Simulation summary

crystal, space group, system, theory, remark, result, experimental value
B2 AlCo, -, -, r2SCAN, -, e-ph coupling constant 0.056; electronic MFP λe (T = 300 K) 86.04 nm, -
β-BW, -, -, PBEsol, -, e-ph coupling constant 0.674; electronic MFP λe (T = 300 K) 5.944 nm, -
B2 GaRu, Pm-3m, at 1.5 GPa, PBEsol, -, e-ph coupling constant 0.551; electronic MFP λe (T = 300 K) 5.760 nm, -
fcc Ca, -, -, r2SCAN, -, e-ph coupling constant 0.125; electronic MFP λe (T = 300 K) 24.54 nm, -
B1 LaS, -, -, r2SCAN, -, e-ph coupling constant 0.421; electronic MFP λe (T = 300 K) 6.528 nm, -
Al, Fm-3m, -0.5% biaxial strain in the (110) plane, PBEsol, "doubtful: the k-mesh, or the interpolation on it, may be too coarse", e-ph coupling constant 0.404; electronic MFP λe (T = 300 K) 23.26 nm, unstrained Al (Fm-3m): electron–phonon coupling constant 0.38 (by McMillan's formula)
B2 MgY, -, -, PBEsol, doubtful, e-ph coupling constant 0.540, -
rock-salt SSc, Fm-3m, -, r2SCAN, -, e-ph coupling constant 0.914; electronic MFP λe (T = 300 K) 2.607 nm, "electron–phonon coupling constant 0.61 (rocksalt, ceramic, by McMillan's formula, specific heat with McMillan formula)"
C4MoRuW2, Pmm2, on the lattice of TaW2MoC4, PBEsol, -, e-ph coupling constant 0.398; electronic MFP λe (T = 300 K) 5.882 nm, -
BIr2, Fm-3m, -, PBEsol, doubtful, e-ph coupling constant 1.506; electronic MFP λe (T = 300 K) 2.449 nm, -
ZrSi2, Fddd, -, PBEsol, -, e-ph coupling constant 0.356; electronic MFP λe (T = 300 K) 10.54 nm, -
B2 RuZr, -, -, PBEsol, -, e-ph coupling constant 0.171; electronic MFP λe (T = 300 K) 31.63 nm, -
Cu, Fm-3m, -, r2SCAN, -, e-ph coupling constant 0.125; electronic MFP λe (T = 300 K) 39.82 nm, electron–phonon coupling constant 0.13 (average over Fermi surface)
CrB-type BNi, -, at 3 GPa, PBEsol, -, e-ph coupling constant 0.222; electronic MFP λe (T = 300 K) 12.00 nm, -
yuanjiangite (AuSn), -, +0.8% biaxial strain in the (11-20) plane, PBEsol, -, e-ph coupling constant 0.490; electronic MFP λe (T = 300 K) 10.45 nm, -
Mo, Im-3m, -, PBEsol, -, e-ph coupling constant 0.431; electronic MFP λe (T = 300 K) 12.70 nm, electron–phonon coupling constant 0.41 (bcc)
CrB-type BNb, -, +2.25% shear strain between [010] and [001], PBEsol, -, e-ph coupling constant 0.232; electronic MFP λe (T = 300 K) 16.83 nm, -
B2 ScCu, Pm-3m, -, r2SCAN, -, e-ph coupling constant 0.475; electronic MFP λe (T = 300 K) 4.433 nm, -